DFT results

WMoSe₄ (#187)
functional: PBE+D3(BJ)
energy of formation: -0.62 eV/atom

RaNbVN₄ (#107)
functional: DFT-r2SCAN
energy of formation: -1.11 eV/atom

A15 Mo₃Be
functional: DFT-PBE
energy of formation: 0.00 eV/atom

AcTaO4 (C2/c)
functional: DFT-r2SCAN
energy of formation: -3.51 eV/atom

Ca3U2O9 (C2/c)
functional: r²SCAN+rVV10
energy of formation: -3.27 eV/atom

Ti₃RuPd₄ (#123)
functional: DFT-r2SCAN
energy of formation: -0.67 eV/atom

PdPtBe (P4/mmm)
functional: DFT-r2SCAN
energy of formation: -0.53 eV/atom

Ba₂SrWO₆ (#225)
functional: PBE0
energy of formation: -2.78 eV/atom

ZrCl₃ (#189)
functional: r²SCAN+D4
energy of formation: -2.11 eV/atom
measured: ZrCl3 (phase not stated): formation enthalpy -179 kcal/mol (single crystal, 298.15 K)

Ta₂NbN₃ (#174)
functional: DFT (LDA)
remark: doubtful: it includes the strain energy of another functional's geometry
energy of formation: -1.58 eV/atom

Al₂SiO₅ (#63)
functional: DFT-r2SCAN
energy of formation: -3.15 eV/atom
measured: Al2SiO5 (sillimanite, Pnma): formation enthalpy -2573.6 kJ/mol, or -3.3342 eV/atom (298.15 K)

LaBi₃O₄S₂ (#38)
functional: DFT-PBEsol
energy of formation: -1.56 eV/atom

SrGaSi (#187)
functional: DFT-PBE
energy of formation: -0.46 eV/atom

Li₂Si₅O₁₁ (#14)
functional: r²SCAN+rVV10
energy of formation: -2.93 eV/atom

Ta₄W₃Os₂Cu (#166)
functional: DFT-PBE
energy of formation: -0.13 eV/atom

CaO₂ (#194)
functional: DFT-r2SCAN
energy of formation: -2.02 eV/atom
measured: CaO2 (CaC2 type, I4/mmm): formation enthalpy -157.5 kcal/mol (298 K)

LaPd₂As₂ (#129)
functional: DFT-r2SCAN
energy of formation: -1.01 eV/atom

Ca₃Sb₄O₁₂F₂ (#166)
functional: DFT-r2SCAN
energy of formation: -2.39 eV/atom

CaIn₇Sn (#8)
functional: DFT-r2SCAN
energy of formation: -0.16 eV/atom

Na₂NiAs₂ (#63)
functional: DFT-r2SCAN
energy of formation: -0.47 eV/atom

TiSb₂O₅ (#44)
functional: r²SCAN+rVV10
energy of formation: -2.05 eV/atom

CaLu₂Au₃ (#164)
functional: DFT-r2SCAN
energy of formation: -0.88 eV/atom

TaMoCS (#156)
functional: DFT-r2SCAN
energy of formation: -0.44 eV/atom

demicheleite-(Br) (BiSBr)
functional: r²SCAN+D4
energy of formation: -0.65 eV/atom
measured: formation enthalpy -168.2 kJ/mol, or -0.5811 eV/atom (powder, 298 K, decomposition pressure measurements)

half-Heusler LiMgSb
functional: r²SCAN+rVV10
energy of formation: -0.47 eV/atom

Mg₂CdIn (#139)
functional: DFT-r2SCAN
energy of formation: -0.11 eV/atom

TaTc2Be (Fm-3m)
functional: DFT-r2SCAN
energy of formation: -0.09 eV/atom

ThPd₂H (#139)
functional: r²SCAN+rVV10
energy of formation: -0.72 eV/atom

BaCa2TiO5 (Immm)
functional: DFT-r2SCAN
energy of formation: -3.29 eV/atom

Pb₂ZrTiO₆ (#160)
functional: DFT-HSE06
energy of formation: -2.44 eV/atom

Y₆FeTe₂ (#189)
functional: DFT-PBEsol
energy of formation: -0.67 eV/atom

Sr3Ir4Zn8 (I4/mmm)
functional: DFT-PBE
energy of formation: -0.26 eV/atom